Simulation summary

crystal; space group; case; expt.; functional; remark; calculated energy gap [eV]
SrLaScO4; Cmc21; -; -; HSE06; -; 5.40
C₅H₁₂ClGaO; P2₁/c, monoclinic; -; -; HSE06; -; 6.32
BiZnSbO; P4/nmm, tetragonal; in the YZnSbO lattice; -; HSE06; -; 0.00
AgMnO₂; C2/m, monoclinic; +2% equibiaxial strain in (100), other strain components zero; unstrained AgMnO2 (C2/m): band gap 1.43 eV (powder, indirect optical transition); PBEsol; not the ground state; 0.00